First-principles data

r²SCAN predicts that tetragonal RuMgGe₄ [#140] has a C11 of 238 GPa, a C12 of 42.9 GPa, a C13 of 38.5 GPa, a C33 of 144 GPa, a C44 of 66.4 GPa and a C66 of 83.0 GPa.
r²SCAN gives Na5GdMo4O16 [I41/a] a Mo–O nearest-neighbor distance of 1.74 Å, a Na–O nearest-neighbor distance of 2.29 Å and a Gd–O nearest-neighbor distance of 2.39 Å.
r²SCAN with HSE06 band edges predicts that Ti on Al's site in delafossite AgAlO2 [R-3m] (remark: further charges may be stable) has a trap level Et − Ev (+1/0) of 2.13 eV and a trap depth Ec − Et (+1/0) of 0.67 eV.
r²SCAN+rVV10 predicts that trigonal YLa₂P₃ [#164] has a mean atoms-in-molecules (AIM) basin volume for La of 21.9 Å³, a mean atoms-in-molecules (AIM) basin volume for Y of 15.7 Å³ and a mean atoms-in-molecules (AIM) basin volume for P of 32.1 Å³.
HSE06 with spin–orbit coupling predicts that free carriers (electrons) in hexagonal ZnBaOTe [#186] has a 900 K Seebeck coefficient when doped to 1e+18 carriers per cubic centimeter of -584 μV K⁻¹, a 900 K Seebeck coefficient when doped to 1e+19 carriers per cubic centimeter of -392 μV K⁻¹, a 900 K Seebeck coefficient when doped to 1e+20 carriers per cubic centimeter of -230 μV K⁻¹ and a 900 K Seebeck coefficient when doped to 1e+21 carriers per cubic centimeter of -95 μV K⁻¹.
r²SCAN gives HfNb2Pd9 [I4/mmm] a ⟨q_Bader⟩(Hf) of 1.83 e, a ⟨q_Bader⟩(Nb) of 1.50 e and a ⟨q_Bader⟩(Pd) of -0.54 e.
r²SCAN+rVV10 gives monoclinic C₅H₉Cl₅MoNO₂ [#4] an atomic volume of 13 Å^3/atom. When it is measured, the volume is 13.18 Å³/atom (100 K, diffraction).
r²SCAN+rVV10 predicts that Na(H2SO4)3(HSO4) [P1] has a C11 of 35.3 GPa, a C12 of 22.9 GPa, a C13 of 12.7 GPa, a C22 of 38.8 GPa, a C23 of 14.1 GPa and a C33 of 27.0 GPa.
r²SCAN gives Pd2TiAl [P4/mmm] an absorption cross section per unit volume of a small sphere in water from 400 to 700 nm of 19 μm²/μm³ and an absorption cross section per unit volume of a small sphere in water from 700 to 1350 nm of 6.5 μm²/μm³.
r²SCAN gives Ca12PtZn6 [Im-3] a DOS(EF) (with SOC) of 0.83 per eV per atom and a SOC-corrected cohesive energy of 2.24 eV atom⁻¹.
r²SCAN+rVV10 gives melt-quenched amorphous La₁₈Ta₆.₈Hf₆.₁Bi₅O₆₄ (remark: a learned potential made the glass) an ion-clamped dielectric constant of 4.42 and a static dielectric constant of 25.4.
r²SCAN+U predicts that rhombohedral MoSc₃O₆ [#148] (T/K = 300) has a 50% thermal conductivity accumulation frequency of 83 cm⁻¹ and a 90% thermal conductivity accumulation frequency of 207 cm⁻¹.
r²SCAN gives tetragonal Rh₅MgY₂Ge₂ [#127] an Y 4d orbital occupancy per atom of 2.0, an EF-referenced center of mass of the occupied Y 4d partial DOS of -2.88 eV, a Rh 4d orbital occupancy per atom of 8.5, an EF-referenced center of mass of the occupied Rh 4d partial DOS of -2.59 eV, a Ge 4s orbital occupancy per atom of 1.3 and an EF-referenced center of mass of the occupied Ge 4s partial DOS of -10.01 eV.
r²SCAN gives orthorhombic Zn₄Pd₃ [#71] a Pd 4d orbital occupancy per atom of 9.6, an EF-referenced center of mass of the occupied Pd 4d partial DOS of -3.31 eV, a Zn 3d orbital occupancy per atom of 10 and an EF-referenced center of mass of the occupied Zn 3d partial DOS of -7.55 eV.
TASK predicts that rutile SnO2 [P42/mnm] has a theoretical difference between the minimum direct gap and the fundamental gap with the TASK functional of 0.00 eV.
r²SCAN predicts that La2SnO2Se3 [Pnma] has an electron effective mass along [010] of 0.37 m₀, an electron effective mass along [100] of 0.56 m₀ and an effective electron mass in the c direction of 0.62 m₀.
WC gives rhombohedral VScMg₂O₆ [#146] a ΔHf of -3.0 eV atom⁻¹.
HSE06 gives triclinic C₁₀H₁₆Cl₄N₆Pd [#2] a theoretical E_gap of 2.4 eV.
r²SCAN+U gives triclinic CoSbP₂O₈ [#2] an electron effective mass at 23° from the normal to the bc plane of 1.2 m₀, a me* at 12° from [110] of 1.5 m₀ and an electron effective mass along a direction 12° from [001] of 6.4 m₀.
r²SCAN+U gives triclinic CaV₂P₄O₁₄ [#2] a P–O nearest-neighbor distance of 1.49 Å, a V–O nearest-neighbor distance of 1.94 Å and a Ca–O nearest-neighbor distance of 2.39 Å.
r²SCAN+rVV10 gives Fm-3m LaN(100) on I-42m Cu2CdSiTe4(001) a work of separation per unit area of 1.05 J/m², a closest atomic contact across the interface of 1.83 Å and an interface dipole potential of -1.79 eV.
PBEsol+DMFT at 600 K predicts that tetragonal RuBaO₄ [#88] (double counting: following, bands: pbesol, kelvin: 600) has a relative DMFT spectral weight of the magnetic ions at the poorer gap edge (taken as 0 for no gap or a gap set by a wide band) of 45 %.
r²SCAN+rVV10 with HSE06 band edges gives interstitial H in Sr2CaP2 [Ibam] (in the growth that favours it most) an E_form (EF at midgap) of 1.11 eV.
r²SCAN+rVV10 predicts that SrMg2Sb2 [P-3m1] has an rms thermal displacement of Sr atoms parallel to c at 298 K of 0.104 Å, a 298 K rms displacement ⟨u_⊥c²⟩^(1/2) of strontium atoms of 0.106 Å, an rms thermal displacement of Mg atoms parallel to c at 298 K of 0.109 Å, a 298 K rms displacement ⟨u_⊥c²⟩^(1/2) of magnesium atoms of 0.109 Å, an rms thermal displacement of Sb atoms parallel to c at 298 K of 0.096 Å and a 298 K rms displacement ⟨u_⊥c²⟩^(1/2) of antimony atoms of 0.094 Å.
SevenNet-l3i5 (machine-learned potential) gives Si substituting for Nb in NbB2 [P-3m1] (1 in 18) an energy of substitution of 3.8 eV.
r²SCAN with HSE06 band edges predicts that a Br_Se center in pyrite-type MgSe₂ [#205] has a zero-phonon energy for hole capture at a centre of charge -1 of 1.38 eV, a Franck–Condon shift for hole capture at charge -1 of 0.42 eV, a ⟨ħω⟩ (h⁺ capture, initial q = -1) of 25 meV, a S (Huang–Rhys, lower bound) for h⁺ capture at q = -1 of 16.7, a classical hole capture barrier (q = -1) of 0.55 eV and a free-to-bound emission peak (radiative hole capture, initial q = -1) of 0.96 eV.
r²SCAN+U gives triclinic WLaSr₂O₆ [#2] a C11 of 189 GPa, a C12 of 112 GPa, a C13 of 87.9 GPa, a C22 of 205 GPa, a C23 of 86.4 GPa and a C33 of 200 GPa.
r²SCAN+U+rVV10 shifted to the HSE06 gap gives rhombohedral CH₂CoO₃ [#148] a no(589 nm) of 1.62 and a c-axis refractive index at 589 nm of 1.68.
r²SCANh predicts that monoclinic Cu₁₅AgBa₁₆O₂₄ [#8] has a magnetic moment per atom of 0.0 Bohr magnetons per atom.
r²SCAN gives the spinel Cr₂ZnS₄ (1 0 0) surface [#227] (terminated by a half layer of Zn over 2 S) an avg. surface energy γs of 0.87 J/m², an occupied surface-state energy relative to the VBM of 0.68 eV and an average isotropic surface stress (positive = tensile) of -0.2 N/m.
r²SCAN+D4 gives tetradymite-type Hf2PTe2 [R-3m] an E_exf per unit area of 16.46 meV/Å^2.
r²SCAN gives AlF3 [Pm-3m] a static εr of 5. In experiments on AlF3 (R-3c), the static permittivity is 6.